First-principles data

Formula	Space group	System	Theory	Result	experiment
tetragonal La<sub>5</sub>Zn<sub>4</sub>Sn	#123	-	DFT (r2SCAN)	Θ<sub>CW</sub> 6.5 K	-
monoclinic PtSSe	#12	2D sheet, 3 layers thick	rVV10	cleavage energy E<sub>cl</sub> 0.5 J/m2	-
orthorhombic Au<sub>3</sub>Cu<sub>2</sub>In	#65	(010) facet, film 6.5 angstroms in thickness	hybrid DFT (HSE06)	electronic DOS in a window of about ±0.2 eV centered on the Fermi energy 0.260 states/eV per atom	-
monoclinic Pd<sub>8</sub>Au<sub>2</sub>In	#12	-	DFT (r2SCAN)	Pd 4d PDOS at E<sub>F</sub> (states/eV/Pd atom) 0.94; Au 5d PDOS at E<sub>F</sub> (states/eV/Au atom) 0.22; In 5s PDOS at E<sub>F</sub> (states/eV/In atom) 0.071; In 5p PDOS at E<sub>F</sub> (states/eV/In atom) 0.16	-
tetragonal TaPd<sub>5</sub>As	#123	-	DFT (r2SCAN)	main component V<sub>zz</sub> of the EFG tensor at Ta 6.39 ×10²¹ V/m²; Ta quadrupolar asymmetry parameter η<sub>Q</sub> 0.00; modulus of the tantalum nuclear quadrupole coupling e²Qq/h 490 MHz; position of the highest-frequency peak in the tantalum NQR spectrum 105 MHz; main component V<sub>zz</sub> of the EFG tensor at As 9.09 ×10²¹ V/m²; As quadrupolar asymmetry parameter η<sub>Q</sub> 0.00	-
rock salt rubidium bromide	-	-	DFT (PBE)	G (polycrystalline average) 6.33 GPa; Young's modulus of a randomly oriented polycrystal 16.1 GPa; polycrystalline Poisson's ratio ν 0.274; C<sub>11</sub> 27.1 GPa; C<sub>12</sub> 4.3 GPa; C<sub>13</sub> 4.3 GPa	shear modulus 6.46 GPa, Young's modulus 17 GPa (polycrystal, 298 K), Poisson's ratio 0.298 (rock salt, single crystal, 295 K, Hill average of single-crystal constants, ultrasonic pulse), C11 31.52 GPa (cubic, single crystal, 300 K), C12 5 GPa (cubic, single crystal, 300 K)
monoclinic SrPt<sub>2</sub>GaSn	#11	-	DFT (r2SCAN)	absorption cross section per unit volume of a small sphere in water from 400 to 700 nm 26 μm²/μm³; absorption cross section per unit volume of a small sphere in water from 700 to 1350 nm 5.2 μm²/μm³	-
Ta2Sn	I4/mmm	-	r²SCAN, from the optical spectrum	Drude plasma energy ħω_p 4.41 eV	-